Within B1WC, In3P2As in Imm2, orthorhombic is found to have a calculated electronic band gap of 1.01 eV.
ZnFeLa2O6 in R-3, rhombohedral was studied in DFT-HSE06 (remark: doubtful), where its calculated electronic band gap equals 2.71 eV.
Within DFT-PBEsol, ZrAl2BaO6 in R32, rhombohedral (under 3 GPa) is found to have a calculated electronic band gap of 3.08 eV.
Within DFT-HSE06, Ta2CrS6 in C2/m, monoclinic is found to have a calculated electronic band gap of 0.46 eV.
Within DFT-PBEsol, MgSnSb2O8 in C2/m is found to have a calculated electronic band gap of 0.66 eV.
Within DFT-HSE06, Ni2B in I4/mcm, tetragonal (+1.2% strain applied along the [001] axis) is found to have a calculated electronic band gap of 0.00 eV. Experimentally, unstrained Ni2B (I4/mcm) has a band gap of 0 eV (metallic, no gap).
In3NaAs2Se2 in P-4m2, tetragonal was studied in DFT-HSE06, where its calculated electronic band gap equals 1.11 eV.
Within r2SCAN+rVV10, Ti2ZrS2Se4 in C2, monoclinic is found to have a calculated electronic band gap of 0.17 eV.
Cu3TaPo4 in P-43m, cubic was studied in DFT-HSE06, where its calculated electronic band gap equals 1.36 eV.
CuCo3Zr4 in Pmm2, orthorhombic was studied in DFT-r2SCAN, where its calculated electronic band gap equals 0.00 eV.
SiO2 in Ama2, orthorhombic was studied in DFT-HSE06, where its calculated electronic band gap equals 7.56 eV. Experiment gives SiO2 (phase not stated) a band gap of 9.0 eV (indirect).
Within DFT-HSE06, Al2MgGeN4 in Pmn21, orthorhombic is found to have a calculated electronic band gap of 4.87 eV.
Within DFT-HSE06, CuLu5Se6S2 in R3m, rhombohedral is found to have a calculated electronic band gap of 2.22 eV.
C4H7I2NTe2 in Cc, monoclinic (+3.6% strain applied along the [001] axis) was studied in DFT-r2SCAN, where its calculated electronic band gap equals 2.00 eV.
Within SOGGA, wurtzite HgS in P63mc, hexagonal is found to have a calculated electronic band gap of 0.00 eV. Experimentally, HgS (P3221) has a band gap of 2.27 eV (roughly, an optical gap, at an unstated temperature).
Mg16Hf15RuN32 in P-4m2 was studied in r2SCANh, where its calculated electronic band gap equals 1.25 eV.